Crystal  Space group  Case  Method  Remark  Result  lab value
Zn3BeTe4 (zinc beryllium telluride)  P-43m  Te vacancy defect  r2SCAN+rVV10 with HSE06 band edges  further charges may be stable  zero-phonon line (ZPL) for hole capture at q = -2 1.42 eV; lattice reorganization energy λ (h⁺ capture, initial q = -2) 0.45 eV; free-to-bound emission peak (radiative hole capture, initial q = -2) 0.97 eV; full width at half maximum of the emission band at 300 K for hole capture at charge -2 0.37 eV  -
La2AsSe  I4_1/amd  -  r2SCAN+rVV10  -  spectral width of the hyperbolic regime 0.00 eV; average imaginary part of the interband relative permittivity (800–2500 nm) 0.79  -
Sc2HfS5 (scandium hafnium sulfide)  Cmcm  -  hybrid DFT (HSE06)  -  calculated E_g 2.37 eV  -
RuAl(110) on quartz-type SiO2(0001)  -  -  r2SCAN+rVV10 with HSE06 band edges  -  electron barrier height 2.53 eV  -
cobalt monoboride  Pnma  -  BEEF-vdW  -  atomic volume 7.8 Å3/atom  volume = 7.86 Å³/atom (diffraction)
AlCu2TeSe2  Cmc2_1  -  DFT (r2SCAN)  -  spectral width of the hyperbolic regime 0.00 eV; average imaginary part of the interband relative permittivity (800–2500 nm) 8.8  -
glassy (HfO2)0.84(TiO2)0.16  -  -  r2SCAN+rVV10  a learned potential made the glass; this method failed its lab check; its conductivities tend to be low  thermal conductivity (Allen-Feldman, 100 K) 0.412 W m-1 K-1; thermal conductivity (Allen-Feldman, 150 K) 0.579 W m-1 K-1; thermal conductivity (Allen-Feldman, 200 K) 0.708 W m-1 K-1; thermal conductivity (Allen-Feldman, 250 K) 0.805 W m-1 K-1; thermal conductivity (Allen-Feldman, 400 K) 0.963 W m-1 K-1; thermal conductivity (Allen-Feldman, 500 K) 1.01 W m-1 K-1  -
C13H10Br2FNO  P-1  -  r2SCAN+rVV10  -  B/G 3.31; longitudinal wave velocity 3.00 km/s; transverse sound velocity 1.39 km/s; average speed of sound 1.57 km/s; Debye temperature (Θ_D) 206 K; κ_L,min 0.62 W m-1 K-1  -
Nb2Mn2Si (niobium manganese silicide)  C2/m  double counting: fixed, bands: pbesol, kelvin: 600  PBEsol+DMFT at 600 K with a fixed double counting  -  magnetic-ion PDOS normalized to the total DOS at the poorer DMFT gap edge (0 when the gap is absent or determined by a wide band) 0.00 %  -
Mg2Pd6Te  P-62m  -  DFT (r2SCAN)  -  electric field gradient V_zz at Mg 1.31 ×10²¹ V/m²; η_Q(Mg) 0.00; magnitude of the Mg quadrupole coupling constant 6.32 MHz; highest zero-field quadrupole resonance frequency of the Mg nuclei 1.90 MHz; electric field gradient V_zz at Te 8.72 ×10²¹ V/m²; η_Q(Te) 0.00  -
Ti4Mn3Cu intermetallic  P4/mmm  -  DFT (r2SCAN)  -  E_form -0.12 eV per atom  -
MgGeB2O6  C2/c  -  DFT (r2SCAN)  -  root mean square displacement (RMSD) of Mg along the crystallographic a axis at 298 K 0.069 Å; root-mean-square displacement of magnesium atoms along b at 298 K 0.062 Å; u_rms,∥c(Mg, 298 K) 0.058 Å; root mean square displacement (RMSD) of Ge along the crystallographic a axis at 298 K 0.062 Å; root-mean-square displacement of germanium atoms along b at 298 K 0.057 Å; u_rms,∥c(Ge, 298 K) 0.054 Å  -
Ba6RhCuAu2 intermetallic  R3  -  DFT (r2SCAN)  -  atomic volume 41.7 Å3/atom  -
Y3Ag3Bi4 intermetallic  I-43d  -  r2SCAN+rVV10  -  bulk modulus 71 GPa  -
Al4N3P  Cm  -  revTPSS  -  m_h* (harmonic average over directions) 0.397 m_e  -
Hf2TiNi4Ge4 (hafnium titanium nickel germanide)  Immm  [010] axis strained uniaxially by +1.6%  r2SCAN+rVV10  -  electronic DOS in a window of about ±0.4 eV centered on the Fermi energy 0.409 states/eV per atom; energy difference ΔE with respect to the unstrained lattice 2.219 meV atom⁻¹; stress along the uniaxial loading direction (positive for tension) 3.228 GPa  -